Computed values

B3 beryllium monosulfide, under 3 GPa
functional: PET-OMAD-S (machine-learned potential)
lattice thermal conductivity at 300 K, averaged over x, y and z: 243.4 W/mK
average κL at 300 K (isotopically pure): 277.8 W/mK

zinc-blende ZnSe (space group F-43m), +1.5% biaxial strain in the (001) plane
functional: PET-MAD-S 1.6 (machine-learned potential)
lattice thermal conductivity at 300 K, averaged over x, y and z: 19.66 W/mK
κL (⊥ c, 300 K): 19.68 W/mK
c-axis κ_lat at 300 K: 19.63 W/mK
average κL at 300 K (isotopically pure): 21.01 W/mK
measured: unstrained ZnSe (F-43m): thermal conductivity = 18 W/(m K) (300 K, CVD material), thermal conductivity = 0.19 W/(cm K) (298 K), thermal conductivity = 18 W/(m K) (polycrystal, CVD)

alpha-gallium mononitride, uniaxial [0001] strain of -2%
functional: PET-OMat-S (machine-learned potential)
lattice thermal conductivity at 300 K, averaged over x, y and z: 210.5 W/mK
κL (⊥ c, 300 K): 209.9 W/mK
c-axis κ_lat at 300 K: 211.7 W/mK
average κL at 300 K (isotopically pure): 281.8 W/mK
measured: GaN (P63mc): thermal conductivity = 2 W/(cm K) (single crystal, 1e+18 carriers per cm³, in the basal plane, 298 K, n-type, laser flash); unstrained GaN (P63mc): thermal conductivity = 210 W/(m K) (300 K), thermal conductivity = 200 W/(m K) (along c)

2H delafossite copper indium oxide
functional: PET-OMat-S (machine-learned potential)
lattice thermal conductivity at 300 K, averaged over x, y and z: 16.76 W/mK
κL (⊥ c, 300 K): 12.81 W/mK
c-axis κ_lat at 300 K: 24.67 W/mK
average κL at 300 K (isotopically pure): 17.04 W/mK

rhombohedral ordered Sc0.5Ga0.5N (space group R3m)
functional: PET-OMat-S (machine-learned potential)
lattice thermal conductivity at 300 K, averaged over x, y and z: 48.62 W/mK
κL (⊥ c, 300 K): 54.84 W/mK
c-axis κ_lat at 300 K: 36.16 W/mK
average κL at 300 K (isotopically pure): 50.15 W/mK

cubic diberyllium carbide (space group Fm-3m), under 15 GPa
functional: PET-OMAD-S (machine-learned potential)
lattice thermal conductivity at 300 K, averaged over x, y and z: 151.6 W/mK
average κL at 300 K (isotopically pure): 154.3 W/mK
measured: Be2C (cubic, Fm-3m) at ambient pressure: thermal conductivity = 21 W/(m K) (293 K)

tetragonal InAl2N3 (space group I-4m2), (001)-plane biaxial strain: -4.5%
functional: PET-OMat-S (machine-learned potential)
lattice thermal conductivity at 300 K, averaged over x, y and z: 97.42 W/mK
κL (⊥ c, 300 K): 122.2 W/mK
average κL at 300 K (isotopically pure): 98.01 W/mK

half-Heusler lithium zinc arsenide
functional: PET-MAD-S 1.6+D3(BJ) (machine-learned potential)
lattice thermal conductivity at 300 K, averaged over x, y and z: 7.946 W/mK
average κL at 300 K (isotopically pure): 8.178 W/mK

6H-SiC (space group P63mc)
functional: PET-OMAD-S+D3(BJ) (machine-learned potential)
lattice thermal conductivity at 300 K, averaged over x, y and z: 414.9 W/mK
κL (⊥ c, 300 K): 467.8 W/mK
c-axis κ_lat at 300 K: 309.1 W/mK
average κL at 300 K (isotopically pure): 469.6 W/mK
measured: thermal conductivity = 5 W/(cm K) (6H), thermal conductivity = 490 W/(m K) (6H, single crystal, in the basal plane, 300 K, high purity), thermal conductivity = 273 W/(m K) (6H, single crystal, along c, 300 K, semi-insulating)

zincite (zinc monoxide), (0001)-plane biaxial strain: -0.8%
functional: PET-MAD-S 1.6 (machine-learned potential)
lattice thermal conductivity at 300 K, averaged over x, y and z: 55.88 W/mK
κL (⊥ c, 300 K): 50.74 W/mK
c-axis κ_lat at 300 K: 66.14 W/mK
average κL at 300 K (isotopically pure): 63.05 W/mK
measured: unstrained ZnO (P63mc): thermal conductivity = 60 W/(m K) (300 K), thermal conductivity = 54 W/(m K) (single crystal, along c, 300 K); unstrained ZnO (wurtzite, P63mc): thermal conductivity = 60 W/(m K) (in the basal plane)

zinc-blende gallium monophosphide (space group F-43m), under 1.5 GPa
functional: PET-MAD-S 1.6 (machine-learned potential)
lattice thermal conductivity at 300 K, averaged over x, y and z: 109.7 W/mK
average κL at 300 K (isotopically pure): 121.8 W/mK
measured: GaP (cubic, F-43m) at ambient pressure: thermal conductivity = 0.77 W/(cm K) (300 K)

calcite CaCO3 (space group R-3c), +1.5% uniaxial strain along [0001]
functional: PET-OMAD-S (machine-learned potential)
lattice thermal conductivity at 300 K, averaged over x, y and z: 2.985 W/mK
κL (⊥ c, 300 K): 2.908 W/mK
c-axis κ_lat at 300 K: 3.138 W/mK
average κL at 300 K (isotopically pure): 3.000 W/mK
measured: unstrained CaCO3 (R-3c): thermal conductivity = 0.046 W/(cm K) (single crystal, in the basal plane, at 273 or 293 K); unstrained CaCO3 (calcite, R-3c): thermal conductivity = 3.6 W/(m K), thermal conductivity = 5.4 W/(m K) (along c, 300 K)

trigonal ordered Ga0.5Al0.5P (space group P3m1)
functional: PET-OMAD-S (machine-learned potential)
lattice thermal conductivity at 300 K, averaged over x, y and z: 42.70 W/mK
κL (⊥ c, 300 K): 46.44 W/mK
c-axis κ_lat at 300 K: 35.22 W/mK
average κL at 300 K (isotopically pure): 43.68 W/mK

Ca2ZnN2 (space group I4/mmm), +1.6% biaxial strain in the (001) plane
functional: PET-MAD-S 1.6 (machine-learned potential)
lattice thermal conductivity at 300 K, averaged over x, y and z: 7.580 W/mK
κL (⊥ c, 300 K): 7.446 W/mK
c-axis κ_lat at 300 K: 7.848 W/mK
average κL at 300 K (isotopically pure): 7.874 W/mK

Ruddlesden-Popper Ba2SnO4 (space group I4/mmm), at 3 GPa
functional: PET-MAD-S 1.6 (machine-learned potential)
lattice thermal conductivity at 300 K, averaged over x, y and z: 7.474 W/mK
κL (⊥ c, 300 K): 8.208 W/mK
c-axis κ_lat at 300 K: 6.006 W/mK
average κL at 300 K (isotopically pure): 7.530 W/mK

calcite-type magnesium carbonate, (0001)-plane biaxial strain: +0.5%
functional: PET-MAD-S 1.6+D3(BJ) (machine-learned potential)
lattice thermal conductivity at 300 K, averaged over x, y and z: 17.29 W/mK
κL (⊥ c, 300 K): 17.12 W/mK
c-axis κ_lat at 300 K: 17.62 W/mK
average κL at 300 K (isotopically pure): 17.74 W/mK
measured: unstrained MgCO3 (R-3c): thermal conductivity = 7.32 W/(m K) (polycrystal, 99% dense, 308 K, steady state); unstrained MgCO3 (magnesite, R-3c): thermal conductivity = 5.82 W/(m K) (298 K, natural), thermal conductivity = 5.83 W/(m K)

zinc-blende GaAs (space group F-43m)
functional: DFT-PBEsol
lattice thermal conductivity at 300 K, averaged over x, y and z: 36.28 W/mK
average κL at 300 K (isotopically pure): 37.02 W/mK
measured: thermal conductivity = 46 W/(m K) (typical value)

zinc-blende Si0.5Ge0.5 (space group F-43m), under 1.5 GPa
functional: DFT-PBEsol
lattice thermal conductivity at 300 K, averaged over x, y and z: 105.3 W/mK
average κL at 300 K (isotopically pure): 142.2 W/mK

trigonal CaZn2P2 (space group P-3m1)
functional: PET-MAD-S 1.6 (machine-learned potential)
lattice thermal conductivity at 300 K, averaged over x, y and z: 6.420 W/mK
κL (⊥ c, 300 K): 7.039 W/mK
c-axis κ_lat at 300 K: 5.183 W/mK
average κL at 300 K (isotopically pure): 6.675 W/mK
measured: thermal conductivity = 3.3 W/(m K) (295 K, experimental lattice thermal conductivity)

hexagonal lanthanum trichloride (space group P63/m), (0001)-plane biaxial strain: -1.5%
functional: PET-OMat-S (machine-learned potential)
lattice thermal conductivity at 300 K, averaged over x, y and z: 1.925 W/mK
κL (⊥ c, 300 K): 1.617 W/mK
c-axis κ_lat at 300 K: 2.540 W/mK
average κL at 300 K (isotopically pure): 1.938 W/mK

zinc-blende aluminium arsenide
functional: PET-OMat-S+D3(BJ) (machine-learned potential)
lattice thermal conductivity at 300 K, averaged over x, y and z: 76.05 W/mK
average κL at 300 K (isotopically pure): 76.05 W/mK
measured: thermal conductivity = 0.8 W/(cm K) (300 K)

Al2AsP (space group P-4m2), 3 + 3 superlattice
functional: DFT-PBEsol
lattice thermal conductivity at 300 K, averaged over x, y and z: 34.57 W/mK
κL (⊥ c, 300 K): 41.43 W/mK
c-axis κ_lat at 300 K: 20.86 W/mK
average κL at 300 K (isotopically pure): 34.57 W/mK

zinc-blende aluminum monophosphide, under 1.5 GPa
functional: DFT-PBEsol
lattice thermal conductivity at 300 K, averaged over x, y and z: 89.18 W/mK
average κL at 300 K (isotopically pure): 89.18 W/mK
measured: AlP (sphalerite, F-43m) at ambient pressure: thermal conductivity = 92 W/(m K) (300 K)

InAlP2 (space group P-4m2), -1.2% uniaxial strain along [100]
functional: PET-OMat-S (machine-learned potential)
lattice thermal conductivity at 300 K, averaged over x, y and z: 33.87 W/mK
κL (⊥ c, 300 K): 37.87 W/mK
c-axis κ_lat at 300 K: 25.87 W/mK
average κL at 300 K (isotopically pure): 33.96 W/mK